DFT results

formula & space group & case & functional & remark & result & lab value \\
\hline
orthorhombic Ag$_{5}$Ga$_{2}$Sn & Immm & - & DFT (r2SCAN) & - & width of the energy range where the principal components of Re ε differ in sign 0.00 eV; interband ε$_{2}$ averaged over 800–2500 nm 59 & - \\
monoclinic Se & C2/m & pressure: 3 GPa & rVV10 & - & V/N 25 Å3/atom & Se (P21/c) at ambient pressure: volume = 29.25 Å³/atom (150 K, diffraction) \\
MgZnS2 & Pmn21 & - & DFT (r2SCAN) & - & per-axis rms displacement of Mg atoms from equilibrium at 0 K 0.059 Å; per-axis rms displacement of Zn atoms from equilibrium at 0 K 0.048 Å; per-axis rms displacement of S atoms from equilibrium at 0 K 0.052 Å & - \\
zinc-blende ZnTe & - & - & r2SCAN with spin–orbit coupling & - & SOC-corrected r2SCAN band gap 1.60 eV & band gap = 2.26 eV \\
tetragonal Ag$_{4}$Zn$_{5}$ & I4/mmm & - & DFT (r2SCAN) & - & shortest Ag–Zn distance 2.67 Å; shortest Zn–Zn distance 2.71 Å & - \\
tetragonal Cs$_{2}$AgF$_{4}$ & - & - & DFT (r2SCAN) & - & average spin moment per Ag atom including induced moments 0.99 μB & - \\
hexagonal La2O3 & P-3m1 & Al on La's site next to a vacancy of O & PBE0 & - & ε(+/2+) − E$_{v}$ 4.20 eV; ε(0/+) − E$_{v}$ 4.78 eV; ε(−/0) − E$_{v}$ 5.17 eV; ε(2−/−) − E$_{v}$ 5.32 eV & - \\
tetragonal HfO$_{2}$ & - & - & DFT (r2SCAN) & - & formation enthalpy -3.8 eV atom⁻¹ & HfO2 (phase not stated): formation enthalpy = -271.5 kcal/mol, or -3.924 eV/atom (298 K) \\
BaSn3Te4 & Cmmm & electrons & HSE06 with spin–orbit coupling & - & 900 K Seebeck coefficient when doped to 1e+18 carriers per cubic centimeter -205 uV/K; 900 K Seebeck coefficient when doped to 1e+19 carriers per cubic centimeter -300 uV/K; 900 K Seebeck coefficient when doped to 1e+20 carriers per cubic centimeter -183 uV/K & - \\
rhombohedral Co$_{4}$Ni & R$\bar{3}$m & double counting: fixed, bands: pbesol, kelvin: 600 & PBEsol+DMFT at 600 K with a fixed double counting & - & proportion of states on the magnetic ions at the poorer edge of the DMFT band gap, defined as 0 if the gap is absent or set by a broad band 0.00 % & - \\
monoclinic ordered Ba$_{0.5}$Sr$_{1.5}$MgAs$_{2}$ & Cm & - & DFT (r2SCAN) & - & V/N 30 Å3/atom & - \\
tetragonal La$_{2}$NiPd$_{3}$Al$_{4}$ & P$\bar{4}$m2 & - & DFT (r2SCAN) & - & ε$_{2}$ at 0.5 eV excluding the intraband (Drude) term 93; ε$_{2}$ at 0.75 eV excluding the intraband (Drude) term 51; ε$_{2}$ at 1 eV excluding the intraband (Drude) term 33; ε$_{2}$ at 1.25 eV excluding the intraband (Drude) term 24; ε$_{2}$ at 1.5 eV excluding the intraband (Drude) term 18; ε$_{2}$ at 2 eV excluding the intraband (Drude) term 11 & - \\
tetragonal BaIrZn$_{2}$Ga & P4/mmm & - & DFT (r2SCAN) & - & ρλ product along the least favorable axis 34.9 ×10⁻¹⁶ Ω m² & - \\
rhombohedral Ca2CdSO6 & R-3 & - & hybrid DFT (HSE06) & - & calculated band gap E$_{g}$ 3.8 eV & - \\
hexagonal SrHgZn$_{4}$ & P$\bar{6}$m2 & - & r2SCAN, from the Fermi surface & - & mean plasma energy ħω_p 5.66 eV & - \\
tetragonal ZnGa$_{2}$SiN$_{4}$ & I$\bar{4}$2m & - & r2SCAN+D3(BJ) & - & V/N 11 Å3/atom & - \\
triclinic C$_{11}$H$_{12}$N$_{2}$S & P$\bar{1}$ & - & r2SCAN with spin–orbit coupling & - & SOC-corrected r2SCAN band gap 3.62 eV & - \\
tetragonal MgHf$_{2}$Rh$_{2}$ & P4/mbm & - & DFT (r2SCAN) & - & plasma frequency 3.80 eV; Fermi-surface rms average of v$_{F}$ 4.27 ×10⁵ m/s; ρλ 15.6 ×10⁻¹⁶ Ω m²; min. plasma freq. 3.01 eV; largest principal value of ω$_{p}$ 4.14 eV; product of resistivity and electron mean free path along the most favourable axis 13.5 ×10⁻¹⁶ Ω m² & - \\
orthorhombic RbMgAlH$_{6}$ & Imma & - & r2SCAN shifted to the HSE06 gap & - & photon energy hν at the 1 per micron onset of direct absorption 5.15 eV; calculated absorption onset relative to the band gap 0.95 eV; photon energy hν at the 10 per micron onset of direct absorption 5.40 eV; linear absorption coefficient (direct transitions, 589 nm) 0.00 per μm; theoretical maximum power conversion efficiency of a 0.5 μm thick solar cell from direct absorption 0.0 % & - \\
Na2LiCN2 & P4/nmm & - & r2SCAN+rVV10 & - & V/N 16 Å3/atom & - \\
AgSnVO5 & C2/c & holes & HSE06 with spin–orbit coupling & The holes are so heavy that they may hop rather than move in bands, which the calculation assumes & 300 K Seebeck coefficient when doped to 1e+18 carriers per cubic centimeter 768 uV/K; 300 K Seebeck coefficient when doped to 1e+19 carriers per cubic centimeter 569 uV/K; 300 K Seebeck coefficient when doped to 1e+20 carriers per cubic centimeter 371 uV/K; 300 K Seebeck coefficient when doped to 1e+21 carriers per cubic centimeter 171 uV/K & - \\
orthorhombic V$_{2}$WIr$_{5}$ & Pbam & - & DFT (r2SCAN) & - & V/N 14 Å3/atom & - \\
PrCrTeO6 & P-31c & at 300 K & r2SCAN+U & - & lattice thermal conductivity 7.7 W/(m K); κ$_{L}$ (isotopically pure) 7.8 W/(m K); lattice thermal conductivity including grain-boundary scattering (100 nm grains) 5.6 W/(m K); thermal diffusivity of the lattice 3.3 mm²/s; isochoric heat capacity per unit volume 2.31 MJ/(m³ K); heat-capacity-weighted anharmonic linewidth-to-frequency ratio in percent 0.98 & - \\
rhombohedral La$_{2}$Pd$_{6}$BSb & R$\bar{3}$m & - & DFT (r2SCAN) & - & g(E$_{F}$) 0.27 per eV per atom & - \\
tetragonal Nb$_{2}$Fe & I4/mmm & - & DFT (LDA) & - & density of states within about 0.4 eV of the Fermi energy 1.012 states/eV per atom; electron spin polarization in an energy window around E$_{F}$ 15.79 %; Voigt–Reuss–Hill shear modulus 38.73 GPa; modulus of elasticity (Hill average) 109.7 GPa; elastic stiffness coefficient c$_{11}$ 270.4 GPa; elastic stiffness coefficient c$_{12}$ 220.8 GPa & - \\
rhombohedral Gd$_{3}$YO$_{6}$ & R$\bar{3}$ & - & DFT (r2SCAN) & - & linear strain along a (%) per 1% increase in volume 0.32; % change in c per 1% change in cell volume 0.36 & - \\
cubic CuZnCr$_{4}$Se$_{8}$ & F$\bar{4}$3m & - & DFT (r2SCAN) & - & g(E$_{F}$) 0.36 per eV per atom & - \\
NiGa5 & I4/mcm & - & DFT-PBEsol & - & G 48 GPa; modulus of elasticity 123 GPa & - \\
α-Al$_{2}$O$_{3}$ & R$\bar{3}$c & C$_{\mathrm{Al}}$-Zr$_{\mathrm{Al}}$ & hybrid DFT (HSE06) & C_Al–Zr_Al(0) has rearranged away from the named sites & ε(0/2+) − E$_{v}$ 4.20 eV; E$_{c}$ − ε(0/2+) 3.90 eV & - \\
orthorhombic La$_{2}$UO$_{6}$ & Immm & - & DFT (r2SCAN) & - & effective mass of holes in the b direction 1.5 m₀; hole mass along the a-axis 1.9 m₀; hole effective mass along c 10 m₀ & - \\
Nb4AuC2As & P-6m2 & - & DFT (r2SCAN) & - & C-site field-gradient asymmetry parameter 0.00; principal EFG component V$_{zz}$ at the As site -4.04 ×10²¹ V/m²; As-site field-gradient asymmetry parameter 0.00; magnitude of e²qQ/h at the As site 30.4 MHz; highest ν$_{NQR}$(As) 15.2 MHz & - \\
tetragonal ordered Mg$_{0.6}$Zn$_{0.4}$Se & I$\bar{4}$m2 & - & DFT-PBEsol & - & elastic stiffness coefficient c$_{13}$ 46.23 GPa; elastic stiffness coefficient c$_{33}$ 71.57 GPa; elastic stiffness coefficient c$_{44}$ 24.40 GPa; ν$_{VRH}$ 0.346; speed of sound (longitudinal, polycrystalline) 4.418 km/s; polycrystalline shear wave velocity 2.145 km/s & - \\